First-principles data

* MgZnSe2 (Pmn21): DFT (r2SCAN) (remark: doubtful) harmonic average of the effective mass of holes over crystal directions 0.417 m₀
* cubic perovskite KMnF3 (Pm-3m): r2SCAN0 calculated minimum direct band gap 6.49 eV
* ZnCrF5 (C2/c): r2SCAN+U ΔHf -2.80 eV/atom
* CuIn2GeO6 (P1): DFT (r2SCAN) elastic stiffness C44 59.1 GPa, elastic stiffness C55 62.8 GPa, elastic stiffness C66 79.1 GPa, elastic stiffness C14 -3.5 GPa, elastic stiffness C15 -9.1 GPa, elastic stiffness C16 24.1 GPa
* Sr2BiF2 (I4/mmm): DFT-PBEsol minimum optical phonon frequency ω_min at the Γ point (imaginary modes negative) 71.00 1/cm
* MnCoCuGa (F-43m): DFT (r2SCAN) nearest-neighbour bond length d(Co–Ga) 2.54 Å, nearest-neighbour bond length d(Mn–Co) 2.54 Å, nearest-neighbour bond length d(Mn–Cu) 2.54 Å
* Ni2RhPdGe2 (P4mm): DFT (r2SCAN) incompressibility 196 GPa
* Fr4AuCl3 (Cmmm): r2SCAN+rVV10 shifted to the HSE06 gap index of refraction for a-polarized light (589 nm) 1.83, index of refraction for b-polarized light (589 nm) 1.83, index of refraction along c at a wavelength of 589 nm 1.84
* C13H17FO2 (C2): r2SCAN with spin–orbit coupling spin splitting ΔEVB 0.00 meV, conduction-band spin splitting 0.00 meV
* Ca5Zn4Ga (P4/mmm): DFT (r2SCAN) real part of the relative permittivity at 633 nm -3.0, ε2 at 633 nm 8.7
* rutile titanium dioxide, Na interstitial migration, q = +1: hybrid DFT (HSE06) (remark: this method missed its lab check) ΔEm ([0 0 1] direction) 0.28 eV
* YbHfIr2 (P4/mmm): DFT (r2SCAN) magnetic moment 0.10 μB per atom
* NaFeN (P21/c): hybrid DFT (HSE06) calculated Eg 2.27 eV
* amorphous Fe73B22Si5: DFT (r2SCAN) (remark: a learned potential made the glass) vibrational specific heat (harmonic, T = 500 K) 0.523 J/(g K), vibrational specific heat (harmonic, T = 600 K) 0.534 J/(g K)
* Ni4Al (I4/m): DFT-PBEsol DOS within ~0.4 eV of EF 1.324 states/eV per atom
* Y3Sb2Se (Immm): r2SCAN+rVV10 interband ε2 at 0.5 eV 5.1, interband ε2 at 0.75 eV 1.4, interband ε2 at 1 eV 0.80, interband ε2 at 1.25 eV 1.5, interband ε2 at 1.5 eV 3.6, interband ε2 at 2 eV 6.2
* SrGa4S7 (Pmn21): r2SCAN with spin–orbit coupling spin splitting ΔEVB 0.00 meV, conduction-band spin splitting 0.00 meV
* YPtCrO6 (P-31c): DFT (r2SCAN) EFG Vzz (Y) -3.18 ×10²¹ V/m², quadrupole asymmetry parameter for yttrium 0.66, EFG Vzz (Cr) 4.07 ×10²¹ V/m², quadrupole asymmetry parameter for chromium 0.47, magnitude of the Cr quadrupole coupling constant 14.8 MHz, highest pure quadrupole resonance frequency of chromium 7.65 MHz
* GaIn4As5 (Cm): hybrid DFT (HSE06) calculated Eg 0.44 eV; vs expt.: In0.8Ga0.2As (alloy, zinc blende, F-43m): band gap 0.55 eV (film, 77 K, photoluminescence)
* Ba2Au2BiSb (P-6m2): r2SCAN+rVV10 elastic stiffness C11 112 GPa, elastic stiffness C12 49.1 GPa, elastic stiffness C13 23.6 GPa, elastic stiffness C33 60.5 GPa, elastic stiffness C44 25.6 GPa
* CsSrBr3 (cesium strontium bromide) (Pnma): hybrid DFT (HSE06) calculated Eg 5.86 eV
* K2Cu2MgCl6 (C2/m): r2SCAN+rVV10 E_hull 54 meV atom⁻¹, energy of cohesion 3.44 eV/atom, density 2.80 g/cm^3
* Cs2KFeF6 (Fm-3m): hybrid DFT (HSE06) calculated Eg 5.32 eV
* zinc aluminate spinel (Fd-3m), uniaxial ε_[110] = -2.25%, ε⊥ = 0: DFT-PBEsol minimum optical phonon frequency ω_min at the Γ point (imaginary modes negative) 189.2 1/cm
* YSc2GaO (P4/mmm): DFT (r2SCAN) EFG Vzz (Ga) 2.54 ×10²¹ V/m², quadrupole asymmetry parameter for gallium 0.00, magnitude of the Ga quadrupole coupling constant 10.5 MHz, highest pure quadrupole resonance frequency of gallium 5.24 MHz, EFG Vzz (O) -0.61 ×10²¹ V/m², quadrupole asymmetry parameter for oxygen 0.00
* C20H22MnN12O4 (P-1): r2SCAN with spin–orbit coupling magnetic polarization J (spin only) 0.11 T
* TiWMn (Cmcm): DFT (r2SCAN) average Bader volume per Ti atom 9.6 Å3, average Bader volume per W atom 19.0 Å3, average Bader volume per Mn atom 13.5 Å3
* Y4IrAl (F-43m): DFT (r2SCAN) interstitial electron count per f.u. 0.17
* YRhPO (P4/nmm): DFT (r2SCAN) EFG Vzz (Y) 6.88 ×10²¹ V/m², quadrupole asymmetry parameter for yttrium 0.00, EFG Vzz (Rh) 2.29 ×10²¹ V/m², quadrupole asymmetry parameter for rhodium 0.00, EFG Vzz (P) -2.89 ×10²¹ V/m², quadrupole asymmetry parameter for phosphorus 0.00
* hexagonal Al4SiC4, uniaxial strain ε = +0.75% along [11-20]: PET-OMat-S (machine-learned potential) energy relative to the unstrained structure 0.576 meV atom⁻¹, uniaxial stress (tension positive) 2.174 GPa
* BaLa2NiO5 (Immm), (1 0 0) facet, outermost layer BaLa2NiO5, subsurface BaLa2NiO5, from the bulk band edges: hybrid DFT (HSE06) conduction band minimum below the vacuum level 0.80 eV
* LaCu2InO4 (P-3m1), biaxially strained by -3% in the (0001) plane: DFT-PBEsol minimum optical phonon frequency ω_min at the Γ point (imaginary modes negative) 30.61 1/cm